Computed values

tetragonal SrIr2GeSi [No. 107] by r2SCAN -> main component Vzz of the EFG tensor at Sr -5.63 ×10²¹ V/m², asymmetry parameter η of the Sr EFG tensor 0.00, abs(CQ) for Sr 41.5 MHz, highest NQR transition frequency for Sr 6.92 MHz, main component Vzz of the EFG tensor at Ge 3.25 ×10²¹ V/m², asymmetry parameter η of the Ge EFG tensor 0.00
monoclinic ScGa2MoO6 [No. 15], for T = 600 K by r2SCAN+U -> lattice contribution to the thermal conductivity 9.4 W/m-K, lattice thermal conductivity without isotope scattering 9.5 W/m-K, lattice thermal conductivity of a polycrystal with 100 nm grains 5.8 W/m-K, lattice thermal diffusivity (D_lat) 2.9 mm²/s, constant-volume heat capacity 3.21 MJ/(m³ K), mode-heat-capacity-weighted average anharmonic linewidth as a percentage of frequency 1.8
orthorhombic Y3Pd4Zn4 [No. 71] by r2SCAN -> C11 138 GPa, C12 97.4 GPa, C13 79.4 GPa, C22 128 GPa, C23 75.5 GPa, C33 151 GPa
orthorhombic Lu6PdGe2Si8 [No. 25] by r2SCAN -> formation enthalpy -0.68 eV per atom
holmium orthoferrite perovskite by r2SCAN+U -> maximum sphere-projected spin moment ms without 4f moments 3.93 Bohr magnetons, mean spin-splitting energy over the uppermost 1 eV of the occupied bands 0.020 eV, avg. spin splitting (CBM to CBM + 1 eV) 0.006 eV, energy change from the most favourable altermagnetic order to the most favourable competing order 28 meV per magnetic atom
cubic Mg6HfS8 [No. 225], p-type carriers by HSE06+SOC -> highest power factor normalised by the relaxation time at 300 K with a Seebeck coefficient of magnitude no less than 100 microvolts per K 13 ×10¹⁰ W/(m K² s)
triclinic C17H15ClO [No. 2] by r2SCAN+rVV10 shifted to the HSE06 gap -> n∞ 1.89, high-frequency dielectric constant 3.59, refractive index at 589 nm 2.02, long-wavelength Δn 0.613, birefringence Δn at 589 nm 0.825, direct absorption onset at α = 1 μm⁻¹ 3.07 eV
tetragonal lanthanum niobate [No. 88] by r2SCAN+SOC -> calculated band-gap energy 4.67 eV; vs expt.: LaNbO4 (monoclinic fergusonite, C2/c): band gap 4.35 eV (powder, UV-vis diffuse reflectance)
hexagonal Y3Mg3PdCuAu [No. 174] by r2SCAN -> mean Bader effective charge QB of Y 1.58 e, mean Bader effective charge QB of Mg 1.29 e, mean Bader effective charge QB of Pd -2.79 e, mean Bader effective charge QB of Cu -3.05 e, mean Bader effective charge QB of Au -2.77 e
TiCu4 [I4/m], (100) surface, 11.6 Å film by r2SCAN -> surface energy 2.26 J m-2
monoclinic Ca3Ce2PuN6 [No. 12] by r2SCAN -> nearest-neighbour bond length d(Pu–N) 2.34 Å, nearest-neighbour bond length d(Ce–N) 2.41 Å, nearest-neighbour bond length d(Ca–N) 2.57 Å
SrNiIrAs2 [I-4m2] by r2SCAN -> spectral position of the reflectivity minimum 400 nm, dip reflectivity R_dip 33 %
Ti2CuGe [P4/mmm], +0.5% biaxial strain in the (001) plane by optB88-vdW (remark: without LO-TO splitting) -> highest optical phonon frequency at Γ 298 cm⁻¹
orthorhombic CsHgInF6 [No. 74] by r2SCAN -> formation enthalpy -2.47 eV per atom
tetragonal CoNiAu2Sn8 [No. 139] by SOGGA -> formation enthalpy -0.19 eV per atom
orthorhombic Pb2As3O6Cl [No. 62] by r2SCAN+rVV10 -> calculated band gap energy Eg of the free-standing monolayer 4.11 eV, calculated minimum vertical band gap of the free-standing layer 4.15 eV, calculated SOC-included band gap Eg of the monolayer 3.78 eV
ZrB2 on BP(110) by r2SCAN with HSE06 band edges (remark: this method failed a lab check: a barrier's change between two contacts on one III–V crystal; this method failed a lab check: a barrier's change between two nitrides or other such compounds on Si or Ge) -> Schottky barrier to the conduction band 1.28 eV, Schottky barrier to the valence band 0.67 eV
trigonal Hf2NbSe2Te4 [No. 156] by PBEsol+DMFT -> maximum PM-phase persistent d-shell moment 0.281 Bohr magnetons, maximum instantaneous local moment of a d shell 1.786 Bohr magnetons, quasiparticle mass renormalization 1.131
La2ZrCu [Cmmm] by r2SCAN -> plasma frequency ωp 2.33 eV, rms electron group velocity at EF 2.51 ×10⁵ m/s, resistivity–mean free path product (ρλ) 25.3 ×10⁻¹⁶ Ω m², minimum unscreened plasma frequency 2.21 eV, plasma frequency along the direction where it is highest 2.39 eV, resistivity–mean free path product along the best axis 21.8 ×10⁻¹⁶ Ω m²
rhombohedral LiPbSeI [No. 160] by PBE0 -> calculated minimum direct band gap 3.095 eV
rhombohedral BaCaCuAl [No. 160] by r2SCAN+rVV10 -> magnetization M 0.15 μB per atom
orthorhombic Mg2PdAg5 [No. 55] by r2SCAN -> main component Vzz of the EFG tensor at Mg 0.29 ×10²¹ V/m², asymmetry parameter η of the Mg EFG tensor 0.36, abs(CQ) for Mg 1.40 MHz, highest NQR transition frequency for Mg 0.409 MHz, main component Vzz of the EFG tensor at Pd -5.27 ×10²¹ V/m², asymmetry parameter η of the Pd EFG tensor 0.17
monoclinic CsMnHP3O10 [No. 5] by r2SCAN+U -> nearest-neighbour bond length d(H–O) 1.20 Å, nearest-neighbour bond length d(P–O) 1.49 Å, nearest-neighbour bond length d(Mn–O) 1.92 Å, nearest-neighbour bond length d(Cs–O) 3.13 Å
trigonal Rb3MnGe2Br9 [No. 164] by r2SCAN+U+rVV10 -> energy above the convex hull 33 meV/atom, density ρ 4.09 g/cm3